{"formula": "YIr", "sg": "P63/mmc", "xc": "HSE03", "remark": "doubtful: it relaxed to a cell whose proportions differ from the given one's by over 8%", "B_0 [GPa]": 113}
{"formula": "monoclinic Zr3S3SeTe2", "sg": "Cm, #8", "xc": "rVV10", "lowest optical-branch frequency at the BZ center (negative for an imaginary mode) [cm^-1]": 31.58}
{"formula": "orthorhombic Ru3PdGa4", "sg": "Pmmm, #47", "xc": "r2SCAN", "shear elastic modulus [GPa]": 98.0, "Young's modulus [GPa]": 254, "Poisson's ratio": 0.30, "mass density [g cm⁻³]": 10.5, "hydrostatic bulk modulus [GPa]": 209, "Ranganathan–Ostoja-Starzewski anisotropy index": 0.03}
{"formula": "orthorhombic Mg2SiO4", "sg": "Cmc2_1, #36", "case": "nitrogen substitutional on oxygen, site 4a at 0 0.01 0.25", "xc": "r²SCAN with HSE06 band edges", "remark": "further charges may be stable", "emission FWHM at 300 K for electron capture in charge state 0 [eV]": 0.92}
{"formula": "monoclinic Li3ScTi4Co2Ni3Ge5", "sg": "C2, #5", "xc": "r²SCAN's bands fitted to HSE06's (with spin-orbit coupling)", "signed HSE06+SOC energy gap of the underlying bands (negative = overlap) [eV]": 1.14}
{"formula": "PbSe2", "sg": "I4/mcm", "case": "+0.75% biaxial strain in the (001) plane", "xc": "r2SCAN", "lattice parameter a [Å]": 6.525, "lattice parameter c [Å]": 7.753, "mass density [g cm⁻³]": 7.348, "mean nearest-neighbor separation [Å]": 2.657, "shortest Pb–neighbor distance in the first coordination shell [Å]": 3.213, "largest Pb–ligand distance in the first coordination shell [Å]": 3.213, "experiment": "unstrained PbSe2 (I4/mcm): a = 6.427, c = 7.703 Å (powder X-ray diffraction)"}
{"formula": "BaTmPuO6", "sg": "P-31c", "xc": "r2SCAN", "magnetic moment at the plutonium sites with 4f moments omitted [Bohr magnetons]": 1.16, "magnetic moment at the oxygen sites with 4f moments omitted [Bohr magnetons]": -0.06}
{"formula": "VMnCo4Ga2", "sg": "R-3m", "case": "+3% biaxial strain in the (0001) plane", "xc": "PBEsol", "atomic volume [Å^3/atom]": 11.9}
{"formula": "monoclinic Cu2ZnSiTeSe3", "sg": "Cm, #8", "xc": "r²SCAN with spin-orbit coupling", "r2SCAN spin splitting at the valence band maximum [meV]": 2, "VBM k-linear spin-splitting strength (r2SCAN+SOC) [eV Å]": 0.16, "Rashba contribution to the spin texture at the valence band edge (r2SCAN) [%]": 60, "r2SCAN share of the spin texture along one axis near the VBM [%]": 70, "overall uniaxial spin fraction at the valence band maximum in r²SCAN [%]": 59}
{"formula": "rhombohedral Sc2Co3Si", "sg": "R-3m, #166", "xc": "r2SCAN", "avg. Bader vol. (Sc) [Å³]": 10.5, "avg. Bader vol. (Co) [Å³]": 15.0, "avg. Bader vol. (Si) [Å³]": 16.1}
{"formula": "MnFe6", "sg": "C2/m", "xc": "PBEsol", "remark": "not the ground state; doubtful", "lattice parameter a [Å]": 10.56, "b lattice parameter [Å]": 2.412, "lattice parameter c [Å]": 5.927, "mass density [g cm⁻³]": 9.261, "mean nearest-neighbor separation [Å]": 2.409, "conventional unit cell angle β [°]": 112.1}
{"formula": "PbBeZn2Te4", "sg": "P3m1", "xc": "HLE17", "calculated minimum direct band gap [eV]": 1.700}